- orthorhombic perovskite BaTiO3: DFT (r2SCAN) elastic bulk modulus 111 GPa [experiment: bulk modulus = 116 GPa (orthorhombic perovskite, 225 K, high-pressure neutron powder diffraction)]
- Ag2P3O9 in P63/mcm: DFT (r2SCAN) (remark: In frozen waves, with the same functional and other k-points, the mode nearest to the one at 81i cm⁻¹ lies at 66i, so that frequency is doubtful; In frozen waves, with the same functional and other k-points, the mode nearest to the one at 33i cm⁻¹ lies at 23i, so that frequency is doubtful) elastic bulk modulus 78 GPa